RbC6HO4Cl2·2H2O (space group P21/c) by r2SCAN+rVV10 → shear elastic modulus 9.9 GPa, elastic modulus (E) 25.8 GPa, Poisson's ratio σ 0.31, ρ_calc 2.33 g/cm^3, bulk modulus −V(∂P/∂V) 19.3 GPa, universal elastic anisotropy (AU) 3.6
GaSrCaSi (space group Amm2) by PET-MAD-S 1.6 (machine-learned potential) (remark: without LO-TO splitting) → highest optical phonon frequency at Γ 273 cm^-1
Pb₂AcKSe₄ (space group I4/mmm) by HSE06 → ΔEf -1.28 eV/atom
Pd₂Na (space group Fd3̄m) by HSE06 → density of states within about 0.2 eV of the Fermi energy 0.415 states/eV per atom, G_VRH 41.00 GPa, polycrystalline Young's modulus (Hill) 105.6 GPa, elastic stiffness constant C11 126.9 GPa, elastic stiffness constant C12 61.03 GPa, elastic stiffness constant C44 47.46 GPa
MnNi2 (space group C2/m), +0.75% uniaxial strain along [010] by PBEsol+DMFT → maximum long-time d-shell magnetic moment in the paramagnetic phase 3.299 Bohr magnetons, instantaneous d-shell moment (maximum over sites) 3.516 Bohr magnetons
WV₆O₁₄ (space group P4₂/mnm) by r2SCAN (remark: the magnetic order is undecided) → maximum local magnetic moment 1.21 Bohr magnetons, magnetization 0.44 T, magnitude of the spin polarisation of the Fermi-level density of states 100 %, ferromagnetic stabilization energy relative to the lowest competing magnetic order 3 meV per magnetic atom
W₄Hf₃C₇ (space group P6₃/mmc), Cu as a dilute alloying solute by r2SCAN → dilute heat of solution of Cu 3.29 eV, enthalpy of solution of Cu at saturation 3.29 eV, lattice volume change per dissolved copper atom -3.4 Å³, solution enthalpy difference (at saturation minus from the element) 0.00 eV
Ta₂Te₃ (space group C2/m), at 300 K by r2SCAN+rVV10 (remark: metallic, and in good metals electrons carry most of the heat; the lattice part leaves out scattering by electrons, so may be too high) → charge-carrier thermal conductivity LσT at 300 K calculated with r²SCAN 3.4 W/(m K), lattice thermal conductivity κL 4.9 W/(m K), isotopically pure lattice thermal conductivity 5.0 W/(m K), lattice contribution to the thermal conductivity with 100 nm grains 2.8 W/(m K), lattice thermal diffusivity αL 3.3 mm²/s, constant-volume heat capacity 1.51 MJ/(m³ K), heat-capacity-weighted anharmonic phonon linewidth as a percentage of frequency 0.98
wurtzite ZnO (space group P6₃mc), Li_Zn–N_O center by HSE06 (remark: the host may rearrange around Li_Zn–N_O(+2); Li_Zn probably holds its hole too weakly here; the host may rearrange around N_O(+3)) → association energy for Li_Zn′ + N_O••• -> (Li_Zn-N_O)•• (positive = bound) 2.25 eV
C₁₂H₁₂I₄CuN₂ (space group P1̄) by PBEsol+DMFT → maximum long-time d-shell magnetic moment in the paramagnetic phase 0.014 Bohr magnetons, instantaneous d-shell moment (maximum over sites) 0.270 Bohr magnetons, quasiparticle mass enhancement factor m*/mb 1.001
Al₈IrSc₂ (space group P4/mmm) by r2SCAN → bulk modulus B 105 GPa
V₄CaO₈ (space group Cm) by r2SCAN+U → C11 58.3 GPa, C12 31.0 GPa, C13 71.3 GPa, C22 261 GPa, C23 75.1 GPa, C33 170 GPa
FeCa₂N₂ (space group C2/m), C_N (next to 2 Fe), 1 in 12 by r2SCAN (remark: not the ground state) → density of states within about 0.4 eV of the Fermi energy 0.207 states/eV per atom, spin polarisation of the electronic states near the Fermi level -26.20 %, net spin magnetic moment per cell 13.23 Bohr magnetons, largest local spin magnetic moment μ_spin 2.066 Bohr magnetons
Zr₂BiNaO₆ (space group Imm2) by r2SCAN+D3(BJ)-ATM → atomic volume 13.3 Å^3/atom
C₁₇H₆F₄I₂N₂O (space group P1̄) by r2SCAN+rVV10 → ΔEf -0.19 eV/atom
Cs₂ZnC₂O₆ (space group R3̄m) by r2SCAN+rVV10 → shortest C–O distance 1.29 Å, shortest Zn–O distance 2.12 Å, shortest Cs–O distance 2.92 Å
ZnSiAs₂ (space group R3m), at 600 K by r2SCAN (remark: metallic, and in good metals electrons carry most of the heat; the lattice part leaves out scattering by electrons, so may be too high) → lattice thermal conductivity κL 7.6 W/(m K), isotopically pure lattice thermal conductivity 7.6 W/(m K), lattice contribution to the thermal conductivity with 100 nm grains 4.4 W/(m K), lattice thermal diffusivity αL 4.1 mm²/s, constant-volume heat capacity 1.86 MJ/(m³ K), heat-capacity-weighted anharmonic phonon linewidth as a percentage of frequency 2.5
YScIn2N4 (space group P2/m), neutral In vacancy (site 1 of 2), 32-atom cell, from the pure elements by r2SCAN+D3(BJ) (remark: doubtful: it includes the strain energy of another functional's geometry) → ΔEf 6.04 eV
VNi6Ge (space group P4/mmm) by r2SCAN → V 3d contribution to N(EF) in states per eV per V atom 1.50, Ni 3d contribution to N(EF) in states per eV per Ni atom 0.50, Ge 4s contribution to N(EF) in states per eV per Ge atom 0.009, Ge 4p contribution to N(EF) in states per eV per Ge atom 0.48
In₂Li₂GeSe₆ (space group Cc) by r2SCAN → atomic volume 26.5 Å^3/atom; vs experimental value: volume = 25.68 Å³/atom (296 K, diffraction)
BiNO₂F₆ (space group Cmmm), at 6 GPa by PBEsol+D3(BJ) → lowest optical phonon frequency at Γ (imaginary shown as negative) -75.24 cm^-1
LaRhSn2 (space group R-3m), Co substituting for Rh, 1 in 8 by r2SCAN+rVV10 → density of states within about 0.4 eV of the Fermi energy 0.531 states/eV per atom
Ag2CuSiTe4 (space group I-42m) by r2SCAN → density of states within about 0.2 eV of the Fermi energy 0.496 states/eV per atom
AlAg₂BaF₈ (space group P1̄) by HSE06 → largest absolute integrated magnetization in any Ag atomic sphere 0.30 Bohr magnetons, largest absolute integrated magnetization in any F atomic sphere 0.16 Bohr magnetons